Computed values

DFT (r2SCAN) gives tetragonal Sc4WRu5 in No. 123 a modulus of elasticity in shear of 77.5 GPa, an elastic modulus of 202 GPa, a lateral contraction ratio ν of 0.30, a theoretical density of 9.02 g/cc, a bulk modulus −V(∂P/∂V) of 171 GPa and a universal anisotropic index of 0.20.

DFT (r2SCAN) gives hexagonal YNiIn in No. 189 a modulus of elasticity in shear of 32.6 GPa, an elastic modulus of 87.6 GPa, a lateral contraction ratio ν of 0.34, a theoretical density of 7.26 g/cc, a bulk modulus −V(∂P/∂V) of 93.0 GPa and a universal anisotropic index of 1.2.

r²SCAN+rVV10 gives MgZrSb2 in P-3m1 a modulus of elasticity in shear of 37.7 GPa, an elastic modulus of 95.4 GPa, a lateral contraction ratio ν of 0.26, a theoretical density of 5.89 g/cc, a bulk modulus −V(∂P/∂V) of 67.5 GPa and a universal anisotropic index of 0.55.

DFT (r2SCAN) gives BiAsO4 in I41/amd a modulus of elasticity in shear of 36 GPa and an elastic modulus of 98 GPa.

DFT (r2SCAN) gives hexagonal TaNbC2 in No. 194 a modulus of elasticity in shear of 221 GPa and an elastic modulus of 541 GPa.

DFT (r2SCAN) gives rhombohedral CaSnO3 in No. 148 a modulus of elasticity in shear of 61 GPa and an elastic modulus of 160 GPa. In the lab, CaSnO3 (Pnma) shows a shear modulus of 88 GPa (powder, ultrasonic interferometry).

r²SCAN+U predicts that triclinic Ba2MgMo4O10(SeO3)4 in No. 1 has a modulus of elasticity in shear of 23.0 GPa, an elastic modulus of 59.6 GPa, a lateral contraction ratio ν of 0.29, a theoretical density of 4.48 g/cc, a bulk modulus −V(∂P/∂V) of 42.7 GPa and a universal anisotropic index of 1.4.

DFT (r2SCAN) gives rocksalt HfN in No. 225 a modulus of elasticity in shear of 166 GPa and an elastic modulus of 416 GPa. Experimentally, it has a shear modulus of 202 GPa (cubic) and a Young's modulus of 530 GPa (fcc).

DFT (r2SCAN) gives trigonal Pd2PTe3 in No. 164 a modulus of elasticity in shear of 16 GPa and an elastic modulus of 43 GPa.

DFT (r2SCAN) predicts that orthorhombic MnPd4Au in No. 65 has a modulus of elasticity in shear of 53.8 GPa, an elastic modulus of 146 GPa, a lateral contraction ratio ν of 0.35, a theoretical density of 12.3 g/cc, a bulk modulus −V(∂P/∂V) of 165 GPa and a universal anisotropic index of 1.4.

r²SCAN+rVV10 predicts that Sr2HfS4 in Pbam has a modulus of elasticity in shear of 33 GPa and an elastic modulus of 84 GPa.

DFT (r2SCAN) gives orthorhombic ZrPt2Zn in No. 59 a modulus of elasticity in shear of 56.9 GPa, an elastic modulus of 155 GPa, a lateral contraction ratio ν of 0.36, a theoretical density of 14 g/cc, a bulk modulus −V(∂P/∂V) of 191 GPa and a universal anisotropic index of 0.94.